Calculations on Ba3Bi2 (R-3c) with r²SCAN shifted to the HSE06 gap+SOC yield a zero-frequency electronic refractive index of 2.93, a high-frequency dielectric constant ε∞ of 8.59, a n(589 nm) of 3.03, a static electronic birefringence of 0.145, a birefringence (λ = 589 nm) of 0.411 and a direct absorption edge (α = 1 μm⁻¹) of 0.93 eV.
With r2SCAN, we obtain for Lu3PBi2 (P-3m1) a near-Fermi-level density of states (DOS, window half-width ≈ 0.2 eV) of 0.184 states/eV per atom.
With HSE06+SOC, we obtain for the AlGaP (Al content 56.25%)/Al0.1875Ga0.8125As0.1875P0.8125 heterojunction on a (001) GaP substrate an electron barrier from Al0.5625Ga0.4375P into Al0.1875Ga0.8125As0.1875P0.8125 of 0.233 eV, a hole barrier from Al0.5625Ga0.4375P into Al0.1875Ga0.8125As0.1875P0.8125 of -0.383 eV, a calculated energy gap of Al0.5625Ga0.4375P of 2.211 eV and a calculated energy gap of Al0.1875Ga0.8125As0.1875P0.8125 of 2.062 eV.
Calculations on 151Eu Mössbauer spectroscopy of Eu3MgTa2O9 (P-3m1) with r2SCAN yield a ⟨δ⟩ relative to EuF3 of -14.3 mm/s.
Calculations on Nb3Pt(100) [Pm-3n]/Y3TaO7(010) [C2221] with r²SCAN+rVV10 yield a shortest nearest-neighbour distance across the interface of 2.00 Å and a potential step due to the interface dipole of 0.71 eV.
Calculations on HfSnAs2 (P-6m2) with r2SCAN yield a Hf 5d partial density of states at the Fermi level per eV per Hf atom of 0.29, a Sn 5s partial density of states at the Fermi level per eV per Sn atom of 0.045, a Sn 5p partial density of states at the Fermi level per eV per Sn atom of 0.063, an As 4s partial density of states at the Fermi level per eV per As atom of 0.010 and an As 4p partial density of states at the Fermi level per eV per As atom of 0.11.
With r²SCAN+U+rVV10, we obtain for Rb2CuBrCl3 (Aea2) an unsigned quadrupole coupling constant (QCC) of Br of 183 MHz and a highest ν_NQR(Br) of 92.1 MHz.
Calculations on Li2PaPt2 (R-3m) with r2SCAN yield an unscreened intraband plasma energy of 4.09 eV, an unscreened plasma energy (minimum over polarisation directions) of 3.71 eV, a lowest bulk plasmon energy of 10.98 eV, a solar absorptance of an opaque sample of 44 %, a daylight transmission at 10 nm thickness of 21 % and a hyperbolic window width of 0.00 eV.
Calculations on CuZnP2O7 (P-1) with r2SCAN yield a Cu root mean square displacement (1D RMSD) at 0 K of 0.043 Å, a Zn root mean square displacement (1D RMSD) at 0 K of 0.044 Å, a P root mean square displacement (1D RMSD) at 0 K of 0.040 Å and an O root mean square displacement (1D RMSD) at 0 K of 0.057 Å.
Calculations on amorphous Hf–Al–Si–O–N (28 at.% Hf, 10 at.% Al, 2 at.% Si, 30 at.% O and 30 at.% N) with r²SCAN+rVV10 (remark: a learned potential made the glass) yield a harmonic cV at 100 K of 0.117 J g⁻¹ K⁻¹, a harmonic cV at 150 K of 0.174 J g⁻¹ K⁻¹, a harmonic cV at 200 K of 0.222 J g⁻¹ K⁻¹, a harmonic cV at 250 K of 0.260 J g⁻¹ K⁻¹, a harmonic cV at 300 K of 0.288 J g⁻¹ K⁻¹ and a harmonic cV at 400 K of 0.326 J g⁻¹ K⁻¹.
With r2SCAN, we obtain for Na2DyMoO4(PO4) (Ibca) a formation energy per atom of -2.72 eV/atom.
With r²SCAN shifted to the HSE06 gap, we obtain for HoSeF (Pnma) (remark: 4f levels left out) a direct absorption edge (α = 1 μm⁻¹) of 4.31 eV, a calculated blueshift of the absorption onset from the bandgap of 0.51 eV, a direct absorption edge (α = 10 μm⁻¹) of 4.45 eV, a linear absorption coefficient (direct transitions, 589 nm) of 0.00 per μm and a theoretical maximum power conversion efficiency of a 0.5 μm thick solar cell from direct absorption of 0.0 %.
With r2SCAN, we obtain for ThPd5Cu2 (I4/mmm) an ε1 at 633 nm of -0.30 and an imaginary part of the dielectric function at 633 nm of 27.
Calculations on RuPtAgAl (F-43m) with PBEsol yield a crystallographic density Dx of 12.04 g/cc, a mean nearest-neighbor separation of 2.682 Å, a lattice constant a of 6.195 Å and an average distance from the Ag site to its 8 nearest neighbors of 2.682 Å.
Calculations on an aluminum atom occupying a magnesium lattice site (Al_Mg) in MgZn2N2 (P-3m1) with r²SCAN with HSE06 band edges yield a (0/1+) thermodynamic transition level above the valence band edge of 1.45 eV and a donor ionization energy (0/1+) of 0.00 eV.
Calculations on Zr6RhTe2 (P-62m) with r2SCAN yield a reflectance at 450 nm of 50 %, a reflectance at 550 nm of 55 %, a reflectance at 633 nm of 55 % and a reflectance at 650 nm of 55 %.
Calculations on mobile holes (h⁺) in Ag2ZnSiTe4 (I-4) with HSE06+SOC yield a thermoelectric power at 900 K and a carrier density of 1e+18 cm⁻³ of 613 μV/K, a thermoelectric power at 900 K and a carrier density of 1e+19 cm⁻³ of 417 μV/K, a thermoelectric power at 900 K and a carrier density of 1e+20 cm⁻³ of 235 μV/K and a thermoelectric power at 900 K and a carrier density of 1e+21 cm⁻³ of 96 μV/K.
With r²SCAN+rVV10, we obtain for the Co(0001)/SiC(110) (zinc blende type) interface an equilibrium interface separation deq of 1.81 Å.
Calculations on T′-phase La2CuO4 (biaxially strained by -0.75% in the (100) plane) with HISS yield a volume per atom of 14.1 Å³ per atom. As measured, unstrained La2CuO4 (Cmce) has a volume of 13.63 Å³/atom (diffraction).
With mTASK, we obtain for TeI4 (I41/amd) (on the r2SCAN+rVV10 structure) a calculated minimum vertical gap between the valence and conduction bands of 2.28 eV.
With PBEsol+SOC, we obtain for Pd3Bi2S2 (I213) a root-mean-square Fermi velocity of 0.46 ×10⁶ m/s, a ħω_ln of 8.1 meV, an Allen–Dynes root-mean-square phonon frequency ω2 of 13 meV, an Eliashberg function moment 2∫ω α²F(ω) dω of 64 meV², a phonon energy at which the cumulative electron-phonon coupling λ(ω) reaches half its total of 7.4 meV and a high-energy cut-off of the phonon spectrum of 40 meV.
Calculations on Nb3CoNi2Si3 (P3m1) (biaxially strained by -0.5% in the (0001) plane) with LAK yield a calculated VBM–CBM gap of 0.00 eV.
With r2SCAN, we obtain for TiPdPtZn (F-43m) an electron occupation of the 3d subshell per titanium atom of 2.8, a centre of gravity of the occupied Ti 3d states with respect to the Fermi energy of -2.71 eV, an electron occupation of the 4d subshell per palladium atom of 9.3, a centre of gravity of the occupied Pd 4d states with respect to the Fermi energy of -3.71 eV, an electron occupation of the 5d subshell per platinum atom of 9.0 and a centre of gravity of the occupied Pt 5d states with respect to the Fermi energy of -4.01 eV.
With r²SCAN+rVV10, we obtain for C5H4BF3N2O3 (Pca21) a Vzz at the B nucleus of 0.44 ×10²¹ V/m², an asymmetry parameter of the electric field gradient at B of 0.12, an unsigned quadrupole coupling constant (QCC) of B of 0.435 MHz and a highest ν_NQR(B) of 0.218 MHz.